DFT results

* AuGa2Pd (P4/mmm): HSE volume 15.7 Å3/atom
* cubic NNb: B3LYP volume 10.9 Å3/atom [observed: volume 10.57 Å³/atom (diffraction)]
* CeI6Na3 (C2): r2SCAN+U volume 40.7 Å3/atom
* Al2Ga3P4Sb (R3m): LC-ωPBE volume 21.1 Å3/atom
* FePd2Rh (I-4m2): DFT-LDA volume 13.3 Å3/atom
* MoN5W4 (P-6m2), -0.5% isotropic strain within the (11-20) plane: PET-OMat-S (machine-learned potential) volume 10.3 Å3/atom
* Cl9Cs3TlV2 (C2/m): r2SCAN+U+rVV10 volume 28.8 Å3/atom
* C2N4NbZr5 (P-6m2): r2SCAN+SOC volume 12.1 Å3/atom
* LiPd2Cu2 (R-3m): r²SCAN volume 12.8 Å3/atom
* Cu2Pd5Ti (I4/mmm): GGA-PBEsol volume 13.8 Å3/atom
* MgSnTi2 (P4/mmm): r²SCAN volume 18.6 Å3/atom
* Co2Mg3Y2 (C2/m), +1.5% isotropic strain within the (010) plane: r²SCAN volume 20.8 Å3/atom